DFT results

When Ca3Cu3(PO4)4 (P21/c) is calculated with r2SCAN, the volume is 12 Å³ per atom. In experiments on Ca3Cu3(PO4)4 (P21/c), the volume is 12.26 Å³/atom (diffraction).
When hexagonal sodium antimonide is calculated with r2SCAN, corrected for spin-orbit coupling, the calculated bandgap is 0.8 eV. As measured, Na3Sb (P63/mmc) has a band gap of 1.1 eV (hexagonal, n-type photocathode).
When Y3Hf3TaN8 (R-3m) is calculated with r2SCAN, the bulk modulus K is 208 GPa.
When Li2MnPuSe4 (P2/m) is calculated with r2SCAN, the 3d-projected local density of states at the Fermi level per eV per manganese atom is 0.20, the 6d-projected local density of states at the Fermi level per eV per plutonium atom is 0.032, the 5f-projected local density of states at the Fermi level per eV per plutonium atom is 1.74 and the 4p-projected local density of states at the Fermi level per eV per selenium atom is 0.23.
When Pu3Ge (P4mm) is calculated with PBEsol, the ρ is 16.25 g/cm³, the average nearest-neighbor distance ⟨dNN⟩ is 2.977 Å, the unit-cell parameter a is 4.358 Å, the cell length c is 4.331 Å and the average distance from the Ge site to its 12 nearest neighbors is 3.076 Å.
We ran r2SCAN on Ni12Al3As (P4/mmm) and found that its largest magnetic moment from the spin density integrated over an atomic sphere is 0.37 μ_B.
When K2Ag2GeBr6 (C2/m) is calculated with r2SCAN+rVV10, the electron mass parallel to the b-axis is 0.38 m_0, the out-of-plane (⊥ ab) electron effective mass m* is 0.45 m_0 and the electron effective mass along a is 0.85 m_0.
When B3N3Cl6 (R3) is calculated with r2SCAN+rVV10, the hole effective mass in the ab plane is 2.2 m_0 and the c-axis hole mass mh,c is 3.6 m_0.
We ran r2SCAN+rVV10 on ordered Ba0.5Ca0.5As (P-6m2) (remark: without LO-TO splitting) and found that its highest phonon wavenumber at q = 0 (without LO–TO splitting) is 231 cm-1.
We ran r2SCAN on A15 V3Pd (Pm-3n) and found that its small-sphere absorption in water over the 400–700 nm range is 11 μm²/μm³ and its small-sphere absorption in water over the 700–1350 nm range is 2.7 μm²/μm³.
When RbAg3Te2 (P-3m1) (-0.8% biaxial strain parallel to (0001)) is calculated with PBEsol, the min. optical phonon freq. at Γ (imag. as negative) is 36.07 cm-1, the one-third of the trace of the high-frequency dielectric tensor is 6.139, the directionally averaged long-wavelength refractive index is 2.478 and the birefringence (ne − no) is -0.189.
When Ba3Au2Sn3 (Cmcm) is calculated with r2SCAN, the average Ba Bader charge is 1.29 e, the average Au Bader charge is -1.05 e and the average Sn Bader charge is -0.58 e.